- TaO2 in I41/a, at 300 K: r²SCAN phonon thermal conductivity (κph) 5.9 W/(m K), isotopically pure κph 5.9 W/(m K), κL at 100 nm grain size 4.5 W/(m K), phonon thermal diffusivity Dph 2.2 mm²/s, constant-volume heat capacity 2.73 MJ/(m³ K), anharmonic phonon line width in % of frequency (heat-capacity-weighted average) 2.4
- Y6As5 in C2/m, No. 12: r2SCAN+rVV10 C11 136 GPa, C12 34.8 GPa, C13 47.4 GPa, C22 136 GPa, C23 46.8 GPa, C33 126 GPa
- Sr3WO6 (tristrontium tungstate) in C2/m, No. 12: r²SCAN Vzz at the W nucleus -3.14 ×10²¹ V/m², EFG asymmetry (W) 0.65
- I41/amd YSi2(001) on P4/nmm TmOI(001): r2SCAN+rVV10 with HSE06 band edges (remark: this method failed a lab check: a barrier's change between two metals on one substrate; 4f levels left out) φBn 1.59 eV, φBp 2.42 eV
- C18H18ClNOS in P-1, No. 2: r2SCAN+rVV10 E(VB) − E(VB−1) 0.09 eV
- La2SnO5 in Pnma, No. 62: r²SCAN ωLO,max 660 cm^-1
- Nb2Mo2S3Se5 in Cm, sheet, 1 layer: r2SCAN+D3(BJ) cleavage energy Ecl 0.47 J/m^2
- MoWSe3Te in P3m1, No. 156: OFR2 (remark: doubtful: it includes the strain energy of another functional's geometry) E_f -0.54 eV/atom
- Pt2Sn3 in P6_3/mmc, No. 194: PBEsol with spin–orbit coupling rms Fermi velocity 0.81 ×10⁶ m/s, logarithmic average phonon frequency ω_log 8.5 meV, coupling-weighted RMS phonon energy 11 meV, Eliashberg function moment 2∫ω α²F(ω) dω 50 meV², phonon energy ħω where cumulative λ(ω) reaches λ/2 8.3 meV, phonon cutoff energy 23 meV
- Pt3Se4Te2 in P-3m1, No. 164: rVV10 minimum optical phonon frequency ω_min at the Γ point (imaginary modes negative) 25.03 cm^-1
- Pb3CdS2Se2 in R3m, No. 160, -3% uniaxial strain along [11-20]: PBEsol (remark: without LO-TO splitting) ω_max(Γ) 233 cm^-1
- NdRhIn5 in P4/mmm, No. 123, V_Nd (q = 0), Nd-rich: r²SCAN unrelaxed E_form 3.05 eV, change in total magnetic moment excluding 4f moments 0.0 Bohr magnetons
- Cs2CdGe3S8 in P2_12_12_1, No. 19: rev-vdW-DF2 V/N 28.1 Å³/atom [experimental value: volume 28.32 Å³/atom (293 K, diffraction)]
- Al2NP in P3m1: PET-OMAD-S (machine-learned potential) minimum optical phonon frequency ω_min at the Γ point (imaginary modes negative) 85.53 cm^-1
- InAsTe3 in R3m, No. 160: r2SCAN+rVV10 E_f -0.15 eV/atom
- ZnAlBiTe in R3m, No. 160: rSCAN theoretical band gap 0.65 eV